* ZnGa2SiO6 [P4/nmm, #129]: DFT (r2SCAN) volume per atom 13 Å³ per atom
* Cu5InSb [P4/mmm, #123]: BEEF-vdW volume per atom 17 Å³ per atom
* Ru2Cu3 [P-3m1, #164]: DFT (r2SCAN) volume per atom 13 Å³ per atom
* ordered HfI2.5Br0.5 [Amm2, #38]: rev-vdW-DF2 volume per atom 36 Å³ per atom
* ordered Ba0.5Ca0.5Ga2O4 [Imm2, #44]: DFT-PBEsol volume per atom 14 Å³ per atom; vs observed: volume 14.01 Å³/atom (293 K, diffraction)
* BaCu7Zn5 [Imm2, #44]: DFT (r2SCAN) volume per atom 15 Å³ per atom
* Pr3Sn5 [Cmcm, #63]: DFT (r2SCAN) volume per atom 28 Å³ per atom
* YTi2TaO8 [C2/m, #12]: DFT (r2SCAN) volume per atom 12 Å³ per atom
* Fe6Al3V2Si [Cmmm]: DFT (r2SCAN) volume per atom 11 Å³ per atom
* TlLiMg3O4 [Cm, #8]: DFT-PBEsol volume per atom 13 Å³ per atom
* HfZrTiNi3PdAs4 [Pm, #6]: DFT (r2SCAN) volume per atom 16 Å³ per atom
* NiTh5Se4 [I4/m]: r2SCAN+rVV10 volume per atom 26 Å³ per atom
* BaCaBO3F [P-6, #174]: DFT (LDA) volume per atom 14 Å³ per atom
* WIr2Cu [I4/mmm, #139]: PET-OMat-S (machine-learned potential) volume per atom 14 Å³ per atom
* CoPd2O6 [P-31m, #162]: r2SCAN+U+rVV10 volume per atom 11 Å³ per atom
* chalcopyrite ZnGeP2, (110) biaxial strain, ε = -0.5%: DFT (r2SCAN) volume per atom 20 Å³ per atom; vs observed: unstrained ZnGeP2 (I-42d): volume 20.05 Å³/atom (diffraction)
* Ba2CoAu [R3m, #160]: PET-OMat-S (machine-learned potential) volume per atom 38 Å³ per atom
* Y2ZnRuO6 [P21/c, #14]: DFT (r2SCAN) volume per atom 11 Å³ per atom
* Sr3Au4Si2 [C2/m, #12]: DFT (r2SCAN) volume per atom 25 Å³ per atom
* BiSI [C2/m]: rVV10 volume per atom 32 Å³ per atom; vs observed: BiSI (Pnma): volume 29.62 Å³/atom (diffraction)
* Nb2O5 [C2/m, #12]: SOGGA11 (remark: doubtful: it relaxed to a cell whose proportions differ from the given one's by over 8%) volume per atom 18 Å³ per atom; vs observed: volume 14.64 Å³/atom (diffraction)
* MgCoO(PO4) [P-1]: r2SCAN+U volume per atom 11 Å³ per atom
* CsLuCl2Br2 [R3m, #160], pressurized to 2 GPa: DFT (r2SCAN) volume per atom 31 Å³ per atom
* ordered GeS0.2Se0.8 [I4/mmm, #139]: DFT (r2SCAN) volume per atom 22 Å³ per atom
* Cd2TeO5 [C2/c, #15]: DFT (r2SCAN) volume per atom 13 Å³ per atom
* Cr3MnGa2 [P4mm, #99]: MACE-MPA-0 (machine-learned potential) volume per atom 13 Å³ per atom
* Fe5Si7 [I4mm, #107]: DFT-PBEsol volume per atom 12 Å³ per atom
* LuCd2 [P6/mmm, #191]: DFT (r2SCAN) volume per atom 23 Å³ per atom
* NiMn3Cm4O12 [P-1, #2]: r2SCAN+U volume per atom 12 Å³ per atom
* Ca2Pd3Ge [R-3m, #166]: SevenNet-0 (machine-learned potential) volume per atom 19 Å³ per atom
* cubic Hf3N4 [I-43d]: mBEEF volume per atom 11 Å³ per atom; vs observed: volume 10.75 Å³/atom (diffraction)
* GaAlBP3 [P3m1, #156], pressurized to 16 GPa: DFT (r2SCAN) volume per atom 15 Å³ per atom